Simulation summary

Pb2CdS2Se (C2); r²SCAN+SOC; harmonic mean of the directional hole effective masses: 0.275 mₑ
CaCr₂(PO₄)₂ (P1̄, no. 2); r²SCAN+U; total magnetic moment per atom: 0.00 μB per atom
Ti₄AlSn (C2/m, no. 12); r2SCAN; ħω_p (intraband, unscreened): 3.44 eV; lowest of the three principal unscreened plasma energies: 1.90 eV; lowest plasmon energy: 16.53 eV; solar-weighted absorptance of an optically thick sample: 44 %; visible light transmittance of a 10 nm film: 22 %; bandwidth of hyperbolic dispersion: 0.00 eV
K₂PuW₃O₁₂ (R3̄m, no. 166); r²SCAN+U; E_f: -2.43 eV/atom
KH₂C₁₀O₈S₄ (P1̄, no. 2); r2SCAN; elastic tensor component C24: 4.5 GPa; elastic tensor component C25: -1.3 GPa; elastic tensor component C26: 4.8 GPa; elastic tensor component C34: 2.9 GPa; elastic tensor component C35: -10.9 GPa; elastic tensor component C36: -0.3 GPa
Sn₄S₄Se₃Te (P3m1, no. 156); r²SCAN+D3(BJ); calculated band-gap energy: 0.00 eV
ScHfPt₄Al₂ (P6̄m2, no. 187); r2SCAN; N(E_F) with SOC: 0.55 per eV per atom; cohesive energy E_c including the spin-orbit interaction: 5.95 eV/atom
Sc₄NSe₃ (Cmmm, no. 65); r2SCAN; modulus of rigidity: 67.0 GPa; elastic modulus (E): 165 GPa; Poisson coefficient: 0.23; ρ: 4.95 g/cm3; bulk modulus: 102 GPa; universal anisotropic index: 0.19
Y₂AsO₂ (I4/mmm, no. 139); optB88-vdW; calculated band-gap energy: 0.00 eV
HoAgTe2 (P-421m), holes; HSE06; maximum S²σ/τ at 300 K: 7.5 ×10¹⁰ W/(m K² s); maximum S²σ/τ at 600 K: 29 ×10¹⁰ W/(m K² s); maximum S²σ/τ at 900 K: 60 ×10¹⁰ W/(m K² s)
NaUO₂(BO₃) (Pbcm, no. 57), (101) facet, terminated by 2 O (out of NaO₃), with O (out of OB), B (out of OB), NaO (out of NaO₃) and U beneath, from the bulk band edges; r2SCAN; CBM depth below vacuum: 4.97 eV
ZnIn₂SnO₆ (R3, no. 146), temperature: 300, carriers: holes, doping: 19; r2SCAN; calculated E_gap with SO coupling: 1.89 eV
Li₃Ga(BO₃)₂ (P1̄, no. 2); HSE06; ε_∞: 2.60; refractive index n: 1.61; birefringence: 0.078; sub-bandgap reflectance: 0.055; electronic polarizability α_e: 9.66 Å³ per formula unit
KNaPb₂Br₆ (R3, no. 146), Sb dopant on a Pb site (site 1 of 2), substituted fraction x = 1/6; r²SCAN+rVV10; total magnetization of the cell: 1 μ_B; largest single-site spin moment (m_max): 0.460 μ_B
PrAuAl (Pnma, no. 62); r2SCAN; a-axis resistivity at 300 K: 87 μΩ cm; ρ (I ∥ b) at 300 K: 69 μΩ cm; c-axis resistivity at 300 K: 120 μΩ cm
ScMgIr4Ga2 (P4/mmm); r2SCAN; density of electronic states at ε_F: 0.17 per eV per atom
SrB₂S₄ (P2₁/c, no. 14), N dopant on a S site, on the 4e position, fractional coordinates 0.47, 0.2, 0.06; r²SCAN with HSE06 band edges; zero-phonon line for electron capture in charge state 0: 3.04 eV; relaxation energy for electron capture in charge state 0: 1.07 eV; average phonon energy ⟨ħω⟩ for electron trapping at a defect of charge 0: 55 meV; configuration-coordinate crossing-point barrier for electron capture by the 0 charge state: 0.90 eV; E_em (radiative e⁻ capture, initial charge 0): 1.97 eV; spectral width of the emission at T = 300 K (e⁻ capture, initial q = 0): 0.64 eV
RbCuHfS₃ (Cmcm, no. 63); DD-r²SCANH with spin-orbit coupling; calculated band-gap energy: 1.91 eV [lab value: band gap 1.7 eV (powder, diffuse reflectance)]
chalcopyrite ZnGeAs₂, based on the r2SCAN crystal structure; LAK; calculated band-gap energy: 0.98 eV [lab value: band gap 1.16 eV (chalcopyrite)]
AlNbO₄ (P2/c, no. 13); LDA (remark: doubtful); harmonic mean of the directional hole effective masses: 2.015 mₑ
Sc₃Mg₂Zr (P4/mmm, no. 123); r²SCAN with the coupling to phonons; Sommerfeld constant from r2SCAN with any spin-orbit coupling correction included: 15.91 mJ/(mol K²)
LaNi₂In (Pmma, no. 51), Hg dopant on an In site, substituted fraction x = 1/8; HSE06; substitution energy: 0.24 eV
Ca₅AuSi₂ (Fmmm, no. 69), Al dopant on a Si site, substituted fraction x = 1/8; PBEsol; DOS within ~0.4 eV of E_F: 0.614 states/eV per atom
BaGa₄O₇ (C2/c, no. 15); r2SCAN; m_h* (∥ c): 0.84 mₑ